Calculated properties

DyCuOSe (#129) was studied in GGA-PBEsol, where its net spin moment equals 1.25 μB per atom.
Within r2SCAN+U, LiTl₂PuBr₆ (#14) is found to have a net spin moment of 0.50 μB per atom.
Within r²SCAN, Rb3(O2)2F (Immm) is found to have a net spin moment of 0.25 μB per atom.
OsHBr₆ (#12) (at 2 GPa) was studied in B1WC, where its net spin moment equals 0.00 μB per atom.
Within r2SCAN+U+rVV10, K2Co(C2O4)2·6H2O (P21/c) is found to have a net spin moment of 0.09 μB per atom.
Within r2SCAN+rVV10, Rh₂GeAs (#26) is found to have a net spin moment of 0.00 μB per atom.
When EuRu4Sb12 (Im-3) is measured, the saturation moment per atom is 0.365 μB (filled skutterudite, polycrystal, 2.1 K, saturated above 1 T). skutterudite EuRu₄Sb₁₂ was studied in B3LYP, where its net spin moment equals 0.41 μB per atom.
Within HSE06+D3, Rh₂Si (#62) is found to have a net spin moment of 0.11 μB per atom.
As measured, unstrained FeB (beta-FeB type, Pnma) has a saturation moment per atom of 0.55 μB (4 K, magnetometry). FeB (iron monoboride) (#62) (on the lattice of VB) was studied in GGA-PBEsol, where its net spin moment equals 0.77 μB per atom.
WV2S2Se4 (Cm) was studied in rVV10, where its net spin moment equals 0.15 μB per atom.
TlV₂Cl₈ (#12) was studied in r2SCAN+U+rVV10, where its net spin moment equals 0.27 μB per atom.
Np₂AmO₆ (#164) was studied in r2SCAN+U, where its net spin moment equals 1.22 μB per atom.
Within HSE03, Co₇Al₂ (#164) is found to have a net spin moment of 1.42 μB per atom.
LaSiP3 (Pna21) was studied in r²SCAN, where its net spin moment equals 0.00 μB per atom.
Within r²SCAN, inverse spinel magnesium indate (#74) is found to have a net spin moment of 0.00 μB per atom.
La2CoNi (Amm2) was studied in r²SCAN, where its net spin moment equals 0.00 μB per atom.
Within r2SCAN+rVV10, wurtzite carborundum is found to have a net spin moment of 0.00 μB per atom.
Within HSE06, a (100)-oriented slab of FeSb₂O₆ (about 9 Å thick) is found to have a net spin moment of 0.45 μB per atom.
Ti₅Mn₄Ga (#123) was studied in r²SCAN, where its net spin moment equals 0.23 μB per atom.
Within r2SCAN+rVV10, TlEu6Ag3Te14 (P63/mcm) (remark: the magnetic order is undecided) is found to have a net spin moment of 0.00 μB per atom.
MnCo₂ (#227) was studied in OFR2, where its net spin moment equals 2.36 μB per atom.
Within r²SCAN, Ba₃SrSc₂Ta₂O₁₂ (#224) is found to have a net spin moment of 0.00 μB per atom.
Within r²SCAN, Ta₃₆SnSi₁₇C₁₈ (#187) is found to have a net spin moment of 0.00 μB per atom.
Tl₂InCr₂HfSe₈ (#12) was studied in r²SCAN, where its net spin moment equals 0.00 μB per atom.